* LiI (space group P63mc): DFT-r2SCAN modulus of rigidity (G) 6 GPa, Young's modulus 15 GPa; vs experiment: LiI (NaCl structure, Fm-3m): Young's modulus = 27.45 GPa (polycrystal, 298 K, Voigt-Reuss-Hill average of single-crystal constants, from single-crystal elastic constants); LiI (rock salt, Fm-3m): shear modulus = 10.89 GPa (single crystal, 295 K, Hill average of single-crystal constants, ultrasonic pulse)
* Ca7Sb3N2 (space group Cmmm): DFT-r2SCAN average interband contribution to Im(ε) in the 800–2500 nm range 4.4
* Au₅RuLa₈ (space group I-4): DFT-r2SCAN La 5d orbital occupancy per atom 2.2, occupied La 5d band center relative to the Fermi level -1.94 eV, La 4f orbital occupancy per atom 0.2, occupied La 4f band center relative to the Fermi level -1.94 eV, Ru 4d orbital occupancy per atom 7.4, occupied Ru 4d band center relative to the Fermi level -2.22 eV
* Ca₄SrO₅ (space group C2/m): DFT-r2SCAN O 2p orbital occupancy per atom 5.4, centroid of the occupied O 2p PDOS (E_VBM = 0) -1.00 eV
* La2Pt4AsP3 (space group P-4m2): DFT-r2SCAN spectral reflectance R(λ) at 450 nm 44 %, spectral reflectance R(λ) at 550 nm 43 %, spectral reflectance R(λ) at 633 nm 44 %, spectral reflectance R(λ) at 650 nm 44 %
* Li₃TeO₄H (space group P2₁/m): r²SCAN+rVV10 cell volume per atom 11.3 Å³ per atom; vs experiment: volume = 11.85 Å³/atom (293 K, diffraction)
* HZO (HfZrO₄) (space group Pc), Si_Hf–V_Hf, ordered alloy phase: DFT-r2SCAN (remark: the host may rearrange around Si_Hf–v_Hf(0); the host may rearrange around Si_Hf–v_Hf(-1)) transition level ε(0/-1) measured from the VBM 0.89 eV
* Zr₄SeS (space group C2/m): DFT-r2SCAN cell volume per atom 21.2 Å³ per atom
* Pt₃Y₂Ca (space group P4/mmm): N12 E_form -1.00 eV per atom
* (100) Al₂Hf surface (space group Fd-3m): DFT-r2SCAN specific surface energy 1.85 J/m2
* silicon (Si) (space group P2₁/m): r²SCAN shifted to the HSE06 gap theoretical optical absorption onset relative to E_g 0.62 eV, absorption threshold for vertical transitions at α = 10 μm⁻¹ 3.00 eV, optical absorption coefficient for vertical transitions at a wavelength of 589 nm 1.4 per μm, ideal solar cell efficiency for a 0.5 μm thick absorber with direct absorption only 16.9 %
* Y₅Ge₂Sb₂ (space group Cmce): r²SCAN+rVV10 spectral reflectance R(λ) at 450 nm 37 %, spectral reflectance R(λ) at 550 nm 43 %, spectral reflectance R(λ) at 633 nm 45 %, spectral reflectance R(λ) at 650 nm 44 %